Calculated properties

Calculations on OsOF5 in Pna2_1, no. 33 with HSE06 hybrid DFT yield a calculated bandgap of 2.77 eV.

Calculations on Mg3(BO3)2 in Pnnm, no. 58 with HSE06 hybrid DFT yield a calculated bandgap of 7.40 eV.

With HSE06 hybrid DFT, we obtain for Cs3RbBr4F4 in Amm2 a calculated bandgap of 3.90 eV.

With r2SCAN meta-GGA, we obtain for Ni4PdAlP in P4/mmm a calculated bandgap of 0.00 eV.

With r2SCAN meta-GGA, we obtain for the strontium bismuth oxide Sr3BiO6 in R-3, no. 148 a calculated bandgap of 0.00 eV.

Calculations on CdInGaSe2Te2 in C2, no. 5 (external pressure of 1 GPa) with AK13 yield a calculated bandgap of 2.06 eV.

Calculations on the gallium chromium vanadium oxide GaCrVO6 in P4_2nm, no. 102 with HSE06 hybrid DFT yield a calculated bandgap of 1.50 eV.

With HSE06 hybrid DFT, we obtain for the indium gallium aluminum phosphide InGa2AlP4 in I-4, no. 82 a calculated bandgap of 2.36 eV.

With LDA (VWN), we obtain for HfSeH2 in Pmn2_1, no. 31 (+2% [100] uniaxial strain) a calculated bandgap of 0.00 eV.

Calculations on Ag3BiGa2Se6 in I-4 with HSE06 hybrid DFT yield a calculated bandgap of 1.73 eV.

Calculations on the nickel indium germanide NiInGe in P2_1/m, no. 11 with r2SCAN meta-GGA yield a calculated bandgap of 0.00 eV.

Calculations on ZrGeTe4 in Cmc2_1, no. 36 with r2SCAN meta-GGA yield a calculated bandgap of 0.58 eV. Experiment gives it a band gap of 0.5 eV (photoresponse onset).

With HSE06 hybrid DFT, we obtain for the lithium thallium sulfide LiTlS in P4/nmm, no. 129 a calculated bandgap of 1.51 eV.

Calculations on Ba4Te3F2 in C2/m, no. 12 with r2SCAN+rVV10 yield a calculated bandgap of 2.02 eV.

Calculations on NpS2I2 in C2/m, no. 12 with HSE06 hybrid DFT yield a calculated bandgap of 2.03 eV.

With HSE06 hybrid DFT, we obtain for Ge2PoO6 in P-31m, no. 162 a calculated bandgap of 4.00 eV.

With HSE06 hybrid DFT, we obtain for Ca2TiGeO6 in P2_1/c, no. 14 a calculated bandgap of 4.83 eV.

With r2SCAN+D3(BJ), we obtain for β-BaB2O4 (+2% [0001] uniaxial strain) a calculated bandgap of 5.38 eV. Experiment gives unstrained BaB2O4 (β, R3c) a band gap of 6.2 eV (single crystal, 298 K, direct).

With r2SCAN+rVV10, we obtain for the sodium cerium thorium telluride Na3CeTh2Te6 in C2/m, no. 12 a calculated bandgap of 0.00 eV.

With HSE06 hybrid DFT, we obtain for SrNbSbO6 in Cm, no. 8 (using the BaNbSbO6 cell parameters) a calculated bandgap of 4.51 eV.

With rVV10, we obtain for Ru2IrNi2Al5 in P4mm a calculated bandgap of 0.00 eV.

Calculations on monoclinic AlNbO4 with HSE06 hybrid DFT yield a calculated bandgap of 4.67 eV.

With HSE06 hybrid DFT, we obtain for TlCaFe2Br8 in P1 a calculated bandgap of 1.46 eV.

Calculations on C5H8NO4Tl in P2_1, no. 4 with HSE06 hybrid DFT yield a calculated bandgap of 4.68 eV.